orthorhombic perovskite strontium plumbate by G₀W₀@r2SCAN → calculated band gap by G0W0 1.57 eV; vs experiment: band gap = 1.76 eV (optical)
ordered Ba6Ga1.5Al0.5TeO12 (Pm, #6) by G₀W₀@r2SCAN → calculated band gap by G0W0 4.65 eV
GeAs2Se4 (R-3m, #166) by G₀W₀@r2SCAN → calculated band gap by G0W0 0.68 eV